Computed values

DFT (r2SCAN) predicts that Np2Ni21B6 in Fm-3m, no. 225 has an atomic volume of 10 A^3/atom.

DFT (PBEsol) predicts that BeTe in F-43m has a G_VRH of 41.48 GPa, a Hill Young's modulus EH of 101.4 GPa, a single-crystal elastic constant C11 of 100.8 GPa, a single-crystal elastic constant C12 of 40.89 GPa and a single-crystal elastic constant C44 of 51.57 GPa. As measured, BeTe (F-43m) has a C11 of 89 GPa (film, Raman frequencies of folded acoustic phonons).

DFT (r2SCAN) predicts that Zr2MoO4(PO4)2 in Pbcn, no. 60 has an ε∞ of 3.11, a lowest optical phonon frequency of 37 cm-1, a top of the phonon spectrum at Γ with the LO–TO correction applied of 1217 cm-1, a maximum refractive index n over all polarization directions of 1.78 and a largest principal value of Z*(Zr) of 6.38 e.

PBE+D3(BJ) predicts that a sheet of 2H-WSSe (2-layer slab) (remark: doubtful) has a surface IP of 4.3 eV.

DFT (PBEsol) predicts that Mg3Hg3CdPb in R-3m, no. 166 has a crystallographic density Dx of 9.37 g/cm3 and an electronic DOS g(EF) of 0.37 per eV per atom.

rev-vdW-DF2 gives CaPbBr4 in Pnc2, no. 30 a crystallographic density Dx of 4.54 g/cm3.

PBE+D3(BJ) gives a sheet of MnFeSeTe in Pmm2, no. 25 (layer count 1) an energy of cleavage of 0.6 J/m2.

DFT (r2SCAN) gives LaAuSi in I41md, no. 109 an E_f of -0.9 eV atom⁻¹.